DFT results

BaMg₄Mn₆O₁₅ (No. 229) by r²SCAN+U → saturation magnetization 0.91 T, P(E_F) 100 %
BaSrAl (I4mm) by DFT-r2SCAN → saturation magnetization 0.030 T, P(E_F) 34 %
CePdAs (No. 194) by DFT-r2SCAN → saturation magnetization 0.18 T, P(E_F) 72 %
Fe₆Al₅ (No. 12) by DFT-r2SCAN → saturation magnetization 1.15 T, P(E_F) -31 %
MnSeF (P3m1) by r²SCAN+rVV10 → saturation magnetization 0.89 T, P(E_F) 100 %
K₂SrPuF₈ (No. 119) by r²SCAN+U → saturation magnetization 0.24 T
C15 ZrFe2 (Fd-3m) by DFT-r2SCAN → saturation magnetization 0.93 T, P(E_F) 11 % [experiment: net moment = 1.15 μB/atom (at 4.2 K, from the saturation magnetisation, on a single crystal)]
HfNi₆Ga (No. 123) by DFT-r2SCAN → saturation magnetization 0.067 T, P(E_F) -74 %